tetragonal ScZr9Al2(113) surface (P4/mmm, #123); r2SCAN meta-GGA; work function φ 4.1 eV
Mg7NiO8 (P4/mmm), (100) surface, ending in Mg3NiO4 over Mg4O4, from the bulk band edges; HSE06 hybrid DFT; surface ionization potential 5.8 eV
cubic Ta3Sb (Pm-3n, #223), hole carriers; r²SCAN + spin-orbit coupling (remark: The undoped crystal's own electrons and holes change the coefficient by 10 μV/K or more up to 10²¹ per cm³ at 300 K, up to 10²¹ at 600 K and up to 10²¹ at 900 K, and the second set's often at heavier doping and lower temperature too. Those values hang on the overlap, and on giving electrons and holes the same relaxation time. HSE06 gives these bands no gap); highest power factor normalised by the relaxation time at 300 K 4.6 ×10¹⁰ W/(m K² s); highest power factor normalised by the relaxation time at 600 K 13 ×10¹⁰ W/(m K² s); highest power factor normalised by the relaxation time at 900 K 18 ×10¹⁰ W/(m K² s)
orthorhombic URuB4 (Cmmm, #65); r2SCAN meta-GGA; per-atom electron population of the occupied U(6d) states 2.6; DOS-weighted average of E − EF over occupied U 6d states -4.65 eV; per-atom electron population of the occupied U(5f) states 2.8; DOS-weighted average of E − EF over occupied U 5f states -1.05 eV; per-atom electron population of the occupied Ru(4d) states 6.9; DOS-weighted average of E − EF over occupied Ru 4d states -3.54 eV
orthorhombic Ta3Ni2Pt3 (Immm, #71); r2SCAN meta-GGA; N(EF) including spin-orbit coupling 0.82 per eV per atom; cohesive energy including spin-orbit coupling 6.42 eV atom⁻¹
rhombohedral CaLaAsSe (R3m, #160); r²SCAN+rVV10; average on-site IFC (Ca) 70 N/m; average on-site IFC (La) 118 N/m; average on-site IFC (As) 103 N/m; average on-site IFC (Se) 73 N/m
Li6Ba8Mg2NF23 (Pmmn); HSE06 hybrid DFT; calculated band gap in the presence of spin-orbit coupling 3.88 eV
Ba2RhTeO6 (R-3m); r²SCAN + spin-orbit coupling (remark: The undoped crystal's own electrons and holes change the coefficient by 10 μV/K or more up to 10¹⁸ per cm³ at 900 K, and the second set's often at heavier doping and lower temperature too. Those values hang on the gap, and on giving electrons and holes the same relaxation time. r2SCAN usually makes a gap too narrow. HSE06 gives these bands a gap of 1.47 eV); ratio of electrical conductivity to relaxation time at 600 K without doping 0.0031 ×10¹⁸ per Ω m s; ratio of electrical conductivity to relaxation time at 900 K without doping 0.076 ×10¹⁸ per Ω m s
monoclinic Pd2Pt3Zn2 (C2/m, #12); r2SCAN meta-GGA; calculated band gap in the presence of spin-orbit coupling 0.00 eV
tetragonal TlNi2Te2(102) surface (I4/mmm, #139); r2SCAN meta-GGA; work function φ 4.2 eV
Ba6Ga5N (R-3c); r2SCAN meta-GGA; magnitude of e²qQ/h at the N site 0.515 MHz; highest zero-field quadrupole resonance frequency of the N nuclei 0.386 MHz
Hf6ON (P-31c); r2SCAN meta-GGA; ħω_p 1.99 eV; √⟨v_F²⟩ 2.02 ×10⁵ m/s; ρλ 27.7 ×10⁻¹⁶ Ω m²; minimum plasma energy ħω_p 1.77 eV; maximum plasma energy ħω_p 2.38 eV; figure of merit ρλ along the optimal transport axis 21.5 ×10⁻¹⁶ Ω m²
rhombohedral In3GaP3Sb (R3m, #160); HSE06 hybrid DFT (remark: without LO-TO splitting); highest phonon wavenumber at q = 0 (without LO–TO splitting) 357 1/cm
monoclinic cadmium metasilicate; r²SCANh; calculated bandgap energy 4.2 eV [experiment: band gap = 5.1 eV (powder, 10 K, synchrotron UV-VUV luminescence excitation edge)]
VMo2O6 (P42/mnm); r²SCAN+U; crystal density 5.70 g cm⁻³; density of states at the Fermi energy 0.196 per eV per atom
rhombohedral SnZn3Se4 (R3m, #160); HSE06 hybrid DFT; crystal density 5.002 g cm⁻³; mean nearest-neighbour distance 2.512 angstrom; unit-cell parameter a 4.054 angstrom; length of lattice vector c 44.14 angstrom; mean distance between the tin site and the 4 closest atoms 2.921 angstrom
monoclinic hafnium oxide (P21/c, #14), tungsten substitutional on hafnium neighboring a strontium substitutional on hafnium; HSE06 hybrid DFT (remark: the host may rearrange around Sr_Hf–W_Hf(+2); shallow levels aren't counted); highest charge state in which the defect is stable 2 e
monoclinic NpZrS4 (C2/m, #12); r²SCAN+rVV10; calculated bandgap energy 1.1 eV
tetragonal Ce3Si6N11 (P4bm, #100); r2SCAN meta-GGA; VB1–VB2 splitting in the spin channel of the VBM 0.00 eV; E_VBM − E_VBM(opposite spin) 1.97 eV
Ca6Ag16N (Im-3m), neutral C interstitial, 46-atom cell; DFT-LDA; density of states within about 0.4 eV of the Fermi energy 0.385 states/eV per atom
Ca3Zn (Pnma); r2SCAN meta-GGA; volume-specific absorption cross-section σ_abs/V of a small sphere in H₂O (400–700 nm) 70 μm²/μm³; volume-specific absorption cross-section σ_abs/V of a small sphere in H₂O (700–1350 nm) 4.9 μm²/μm³
HfSe2/MoxW1−xTe2 (x = 0.5) bilayer; r²SCAN+rVV10; binding energy Eb 15.52 meV/Å^2; vdW gap width 3.655 angstrom; dipole-induced potential step at the interface 0.131 eV
orthorhombic HfTaGa (Fmmm, #69); optB88-vdW; density of states within about 0.2 eV of the Fermi energy 0.385 states/eV per atom
tetragonal Ca2Ni4PdAs3 (P-4m2, #115); r2SCAN meta-GGA; per-atom electron population of the occupied As(4p) states 4.1; DOS-weighted average of E − EF over occupied As 4p states -4.15 eV
monoclinic Y2RhZn3 (Cm, #8); r2SCAN meta-GGA; calculated bandgap energy 0.0 eV
tetragonal Sc2ZrS4 (I4/mmm, #139); r2SCAN meta-GGA; magnetization M 0.0 Bohr magnetons per atom
AlZrN2 (P4/mmm); r2SCAN meta-GGA; V/N 11 Å³/atom
orthorhombic In3GaAs4 (Pmm2, #25), neutral vacancy on the gallium sublattice, relative to the pure elements, supercell of 32 atoms; r2SCAN meta-GGA; E_f 3.8 eV
rhombohedral Pd3AuP8 (R-3, #148); r2SCAN meta-GGA; mean imaginary dielectric constant ε₂ due to interband transitions at wavelengths of 800 to 2500 nm 15
Zn3La/amorphous SiO2 stack; r2SCAN meta-GGA (remark: a learned potential made the glass); effective workfunction Φ_eff 3.26 eV; work function of the separated electrode 2.55 eV; work of separation with slabs frozen at the interface geometry 1.63 J/m^2
monoclinic TlBr4 (C2/m, #12); r²SCAN+rVV10; main component Vzz of the EFG tensor at Tl -1.00 ×10²¹ V/m²; EFG asymmetry parameter η at the Tl site 0.39
rhombohedral Y5S4 (R-3m, #166); r2SCAN meta-GGA; nearest-neighbour Y–S distance 2.73 angstrom